Mn2O(SO4) (space group I41/amd); r²SCAN; volume: 12.2 Å³/atom
Mg2PoTe (space group I-42d); HSE; computed least direct gap: 2.53 eV
ordered Zr0.5Hf0.5C (space group P4/mmm), in the ZrTaC2 lattice; r²SCAN; resistivity times mean free path, ρλ (in the basal plane): 31.47 10⁻¹⁶ Ω m²; resistivity times mean free path, ρλ (along c): 30.77 10⁻¹⁶ Ω m²; Poisson's ratio (Hill average): 0.220; longitudinal speed of sound in a polycrystal: 7.577 km/s; transverse speed of sound in a polycrystal: 4.542 km/s; elastic Debye temperature: 653.9 K
TiTaNb2C4 (space group P4/mmm); MACE-MPA-0 (machine-learned potential); elastic constant C44: 171.7 GPa; Poisson's ratio (Hill average): 0.242; longitudinal speed of sound in a polycrystal: 8.289 km/s; transverse speed of sound in a polycrystal: 4.836 km/s; elastic Debye temperature: 717.0 K
Li2BaSnS4 (space group I-42m); HSE; computed band gap: 3.58 eV; vs measured: band gap = 3.07 eV (powder)
double perovskite Cs2NaInF6; GGA-PBEsol; volume: 17.5 Å³/atom; vs measured: volume = 17.65 Å³/atom (diffraction)
ordered Sn1.5Si1.5N4 (space group P-6); r²SCAN; computed smallest direct gap: 1.930 eV
CsCuTeO3 (space group C2/m); HSE; computed least direct gap: 3.89 eV
GdRhBiH2 (space group P63/mmc); r²SCAN; shear modulus: 35 GPa; Young's modulus: 93 GPa
Rb3Nb(O2)4 (space group I-42m); r2SCAN, for one domain at 0 K; size of the longitudinal piezoelectric coefficient d along c: 0.0 pC/N
Na2CoO3 (space group C2/m), double counting: following, kelvin: 600; PBEsol+DMFT at 600 K, paramagnetic; paramagnet's gap by DMFT: 0.0 eV; mass enhancement by DMFT: 3.3; electronic heat capacity coefficient γ by DMFT, per formula unit: 39.9 mJ/(mol K²); paramagnet's largest lasting local moment along one axis by DMFT: 0.9 μB; largest instantaneous local moment along one axis by DMFT: 1.57 μB
CsAu3Te2 (space group P-3m1); HSE; computed band gap: 2.76 eV